With DD-r²SCANH+SOC, we obtain for LaSb2O4I (P4/mmm) a computed band gap of 1.37 eV.
Calculations on trigonal ordered Ga₀.₅Al₀.₅As₀.₅Sb₀.₅ (No. 156) (-1.2% biaxial strain in the (0001) plane) with Hartree-Fock yield a computed band gap of 6.05 eV.
With r²SCAN, we obtain for Ti2VPd (P42/mmc) a computed band gap of 0.00 eV.
With HISS, we obtain for the (100) surface of ScZn2Ga2 (I4/mmm) (5.9 Å film) a computed band gap of 0.00 eV.
With DD-r²SCANH with spin-orbit coupling, we obtain for monoclinic NaInW₂O₈ (No. 13) a computed band gap of 5.79 eV.
With r²SCAN+U, we obtain for PaNpO4 (R-3m) a computed band gap of 0.58 eV.
With r²SCAN, we obtain for rhombohedral Sc₂Mn₂Fe₁₅ (No. 166) a computed band gap of 0.00 eV.
Calculations on orthorhombic BaGe₂O₅ (No. 64) with HSE yield a computed band gap of 3.98 eV.
Calculations on orthorhombic HRhS₂ (No. 31) with GW (G0W0@r²SCAN) yield a computed band gap of 1.24 eV.
With DFT-LDA, we obtain for fcc Au (+3% biaxial strain in the (111) plane) a computed band gap of 0.00 eV. Experimentally, unstrained Au (Fm-3m) has a band gap of 0 eV (a metal, no gap).
With BLYP, we obtain for orthorhombic Nb₂Fe₃Pt₃ (No. 47) a computed band gap of 0.00 eV.
Calculations on tetragonal K₂LiAg₃V₂O₈ (No. 81) (-2% biaxial strain in the (001) plane) with mBJ yield a computed band gap of 2.45 eV.
Calculations on tetragonal LiAlSe₂ (No. 122) (-0.8% uniaxial strain along [100]) with r²SCAN yield a computed band gap of 3.54 eV. When unstrained LiAlSe2 (Pna21) is measured, the band gap is 3.6 eV (powder, optical band gap).
With HSE12s+SOC, we obtain for monoclinic MgNb₂O₆ (No. 12) (remark: doubtful: the cells may differ in a second way, such as a distortion that only some of them made, so their differences needn't come from the stated change) a computed band gap of 5.94 eV. As measured, MgNb2O6 (Pbcn) has an optical gap of 4.2 eV (single crystal, 15 K, optical absorption edge).
With HSE, we obtain for orthorhombic K₂EuNb₅O₁₅ (No. 55) a computed band gap of 2.55 eV.
Calculations on monoclinic Sc₂Sn₃Cl₁₂ (No. 6) with HSE yield a computed band gap of 3.79 eV.